First-principles data

- Na2SrHgSb2 [No. 26]: HSE06 hybrid DFT calculated smallest direct gap 0.27 eV, calculated electronic band gap E_g with SOC included 0.09 eV, calculated lowest direct energy gap with spin–orbit effects 0.09 eV
- SnO(SO4) [No. 15]: HSE06 hybrid DFT calculated smallest direct gap 4.97 eV
- Sn2SeS [P21/m]: HSE06 hybrid DFT calculated smallest direct gap 1.41 eV
- CsSr2I5 [No. 14]: HSE06 hybrid DFT calculated smallest direct gap 4.72 eV, calculated electronic band gap E_g with SOC included 4.42 eV, mass density 4.51 g/cm3, decomposition energy ΔE_d (compound minus competing phases) 12 meV per atom
- InPS4 [No. 2]: HSE06 hybrid DFT calculated smallest direct gap 3.01 eV, calculated electronic band gap E_g with SOC included 2.84 eV [observed: InPS4 (I-4): band gap 3.44 eV]
- Ba4Nd4Zn3PtO15 [P63mc]: HSE06 hybrid DFT (remark: 4f levels left out) calculated smallest direct gap 4.28 eV, calculated electronic band gap E_g with SOC included 4.09 eV, calculated lowest direct energy gap with spin–orbit effects 4.14 eV
- Mg3SeS2 [No. 9]: HSE06 hybrid DFT calculated smallest direct gap 4.08 eV
- MnPtF6 [No. 148]: r2SCAN+U calculated smallest direct gap 2.31 eV, calculated electronic band gap E_g with SOC included 2.27 eV
- ordered Sb2Te1.5Se1.5 [No. 8]: GW (G₀W₀@HSE06) calculated smallest direct gap 0.36 eV, QP weight at the VBM 0.76, spectral weight of the quasiparticle peak at the CBM 0.77
- MgNiMnF6 [P-31c]: HSE06 hybrid DFT calculated smallest direct gap 5.45 eV
- cubic KYb3F10: r2SCAN meta-GGA calculated smallest direct gap 1.18 eV, calculated electronic band gap E_g with SOC included 0.83 eV
- C15H8Br2O3 [No. 2]: r2SCAN+rVV10 calculated smallest direct gap 2.39 eV